Cu3ZnV4O14 (P1, No. 1) | r²SCAN+U | volume per atom: 13.3 Å^3/atom
HfCuPd3Zn (R3m, No. 160) | r2SCAN meta-GGA | volume per atom: 15.6 Å^3/atom
P4SeO7 (P-1, No. 2), external pressure of 6 GPa | rev-vdW-DF2 | volume per atom: 12.7 Å^3/atom
K3NdP2S8 (P21/c, No. 14) | r²SCAN+rVV10 | volume per atom: 25.7 Å^3/atom [measured: volume 26.24 Å³/atom (220 K, diffraction)]
Zr3Ti2Sb3 (P63/mcm) | r2SCAN meta-GGA | volume per atom: 20.8 Å^3/atom
Al2GaSb3 (R3) | TPSS | volume per atom: 29.7 Å^3/atom
CaCuCrSe3 (P21/m, No. 11) | r2SCAN meta-GGA | volume per atom: 20.5 Å^3/atom
InSn2Te3 (P-3m1) | mBEEF | volume per atom: 31.0 Å^3/atom
Sc4As3N (Pm-3m, No. 221) | r2SCAN meta-GGA | volume per atom: 18.5 Å^3/atom
FrAuGa (Cmce, No. 64) | r2SCAN meta-GGA | volume per atom: 36.5 Å^3/atom
manganese disilicide (I4/mcm, No. 140) | GGA-PBEsol | volume per atom: 12.2 Å^3/atom
Zr3Al3N (Fd-3m, No. 227) | r2SCAN meta-GGA | volume per atom: 16.4 Å^3/atom
SnSi3 (R3m, No. 160), -1.6% equibiaxial strain in (0001) | GGA-PBEsol | volume per atom: 22.7 Å^3/atom
Li4SrBi2 (R-3m) | r2SCAN meta-GGA | volume per atom: 24.6 Å^3/atom
TlPbBr3 (R3c, No. 161) | DFT-LDA | volume per atom: 35.5 Å^3/atom
Sc5PBi4 (Immm) | PET-OMat-S (machine-learned potential) | volume per atom: 25.6 Å^3/atom
B19 WIr, +1.5% equibiaxial strain in (100) | PET-OMat-S (machine-learned potential) | volume per atom: 15.5 Å^3/atom [measured: unstrained WIr (Pmma): volume 14.78 Å³/atom (diffraction)]
SrZn2GaGe (Fmm2, No. 42) | PET-OMat-S (machine-learned potential) | volume per atom: 20.8 Å^3/atom
Ag2CuAl2 (R-3m, No. 166) | GGA-PBEsol | volume per atom: 15.2 Å^3/atom
montroydite (mercuric oxide) (Pnma, No. 62), under uniaxial strain of +1.5% in the [100] direction | r²SCAN+rVV10 | volume per atom: 16.1 Å^3/atom [measured: unstrained HgO (Pnma): volume 16.07 Å³/atom (diffraction)]
K2TbDySe4 (P2/m) | r²SCAN+rVV10 | volume per atom: 28.5 Å^3/atom
MnP-type tungsten phosphide | PET-MAD-S 1.6 (machine-learned potential) | volume per atom: 14.5 Å^3/atom [measured: volume 14.39 Å³/atom (diffraction)]
RhPt (C2/m, No. 12) | r2SCAN meta-GGA | volume per atom: 14.5 Å^3/atom
NiS (P63/m) | r2SCAN meta-GGA | volume per atom: 18.2 Å^3/atom [measured: NiS (R3m): volume 13.96 Å³/atom (diffraction)]
Cd4MgS4Se (R3m), +2.4% biaxial strain in the (11-20) plane | GGA-PBEsol | volume per atom: 25.5 Å^3/atom
Ti2RuSi2 (C2/m) | r2SCAN meta-GGA | volume per atom: 14.7 Å^3/atom
Ba2BiTaO6 (R-3), at 4 GPa | HSE06 hybrid DFT | volume per atom: 15.3 Å^3/atom
Sc4Ag3Au2 (P-3m1, No. 164) | r2SCAN meta-GGA | volume per atom: 19.5 Å^3/atom
molybdenum diarsenide (Cmc21, No. 36), -2% equibiaxial strain in (001) | PET-OMat-S (machine-learned potential) | volume per atom: 16.8 Å^3/atom [measured: unstrained MoAs2 (C2): volume 16.77 Å³/atom (diffraction)]
YFeB (P4/nmm, No. 129) | GGA-PBEsol | volume per atom: 15.5 Å^3/atom
Ta4Al2CN (P-3m1) | GGA-PBEsol | volume per atom: 13.8 Å^3/atom
BaSrMg2 (Fm-3m, No. 225) | r2SCAN meta-GGA | volume per atom: 39.4 Å^3/atom